{"formula": "Rb3ZnH5", "sg": "I4/mcm", "case": "electrons", "xc": "r2SCAN+SOC", "Seebeck coefficient at 900 K and a carrier concentration of 1e+18 cm⁻³ [μV K⁻¹]": -704, "Seebeck coefficient at 900 K and a carrier concentration of 1e+19 cm⁻³ [μV K⁻¹]": -506, "Seebeck coefficient at 900 K and a carrier concentration of 1e+20 cm⁻³ [μV K⁻¹]": -309, "Seebeck coefficient at 900 K and a carrier concentration of 1e+21 cm⁻³ [μV K⁻¹]": -130}
{"formula": "Na2TeO4", "sg": "Pbcn, no. 60", "xc": "DFT (r2SCAN)", "ω_max [1/cm]": 792, "highest longitudinal-optic mode frequency at the Brillouin zone centre [1/cm]": 792, "mean vibrational frequency [1/cm]": 348, "Debye temperature from the first moment of the phonon density of states [K]": 668, "width of the widest forbidden frequency range between phonon bands [1/cm]": 80, "phonon zero-point energy EZP [meV atom⁻¹]": 64.8}
{"formula": "Ti4CoHg", "sg": "P4/mmm, no. 123", "xc": "PBEsol+SOC", "remark": "doubtful: the run may have ended in a false, metastable or unconverged electronic or spin state", "near-Fermi-level density of states (DOS, window half-width ≈ 0.2 eV) [states/eV per atom]": 0.792, "largest single-site spin moment (m_max) [μB]": 0.002}
{"formula": "HgSe", "sg": "R3m, no. 160", "xc": "DFT (r2SCAN)", "mean atomic volume [Å³/atom]": 29.6, "lab value": "HgSe (F-43m): volume 28.07 Å³/atom (diffraction)"}
{"formula": "Cu3NiCl8", "sg": "C2/m, no. 12", "xc": "r2SCAN+U+rVV10", "net magnetic moment μ [μ_B/atom]": 0.00}
{"formula": "Ti2S3", "sg": "P21/m, no. 11", "xc": "DFT (r2SCAN)", "bulk modulus B0 [GPa]": 73}
{"formula": "I41md NbP(001) on Im-3m Nb(100)", "xc": "r2SCAN+rVV10", "minimum atom–atom distance between film and substrate [angstrom]": 2.70}
{"formula": "Er4Pt9Al24(010) slab", "sg": "P-1, no. 2", "case": "Al-terminated, with PtAl beneath", "xc": "DFT (r2SCAN)", "vacuum work function [eV]": 4.36}